HSE06+D3 gives YLuTa2S8 (space group P2/m, No. 10) (1/1 superlattice) a computed bandgap of 0.95 eV. GW (G0W0 from HSE06) predicts that MnSnS4 (space group P2/m, No. 10) ((001)-layered antiferromagnetic order) has a computed bandgap of 1.14 eV. HSE06 hybrid DFT predicts that Tl3NpCl6 (space group P21/c, No. 14) has a computed bandgap of 3.22 eV. r2SCAN meta-GGA gives RbNbO(AsO4)Cl (space group P4/nmm, No. 129) a computed bandgap of 3.75 eV. HSE06 with spin-orbit coupling gives Cs3Cu2I5 (space group Pnma, No. 62) (geometry from r2SCAN plus rVV10 nonlocal correlation) a computed bandgap of 3.68 eV. In the lab, it shows an optical gap of 4.1 eV (300 K, lowest peak of the photoluminescence excitation spectrum). r2SCAN meta-GGA predicts that Sr2(CN2)F2 (space group P-3m1) has a computed bandgap of 4.12 eV. HSE06 hybrid DFT gives HfAgAu3 (space group Amm2, No. 38) a computed bandgap of 0.00 eV. HSE06 hybrid DFT predicts that Na3GdI6 (space group C2, No. 5) has a computed bandgap of 4.00 eV. HSE06 hybrid DFT predicts that MnIn6Cl8 (space group R-3, No. 148) has a computed bandgap of 3.12 eV. r2SCAN meta-GGA gives ZrNb11N (space group P4/mmm, No. 123) (treated as non-magnetic) a computed bandgap of 0.00 eV. r²SCAN+rVV10 predicts that InSbTe2 (space group P4/mmm, No. 123) has a computed bandgap of 0.00 eV. HISS gives a (001) slab of Y2RhAl4Ge2 (space group I4/mmm, No. 139) (t_film = 9.8 Å) a computed bandgap of 0.00 eV. r2SCAN meta-GGA gives CaLa3Rh2Si6 (space group P6/mmm, No. 191) a computed bandgap of 0.00 eV. r2SCAN meta-GGA predicts that Na4(AsO4)(OH) (space group Pnma, No. 62) has a computed bandgap of 4.34 eV. r²SCAN+rVV10 gives C21H24O11 (space group P1, No. 1) a computed bandgap of 3.55 eV. HSE06 hybrid DFT gives C10H18O4 (space group P-1) a computed bandgap of 6.68 eV.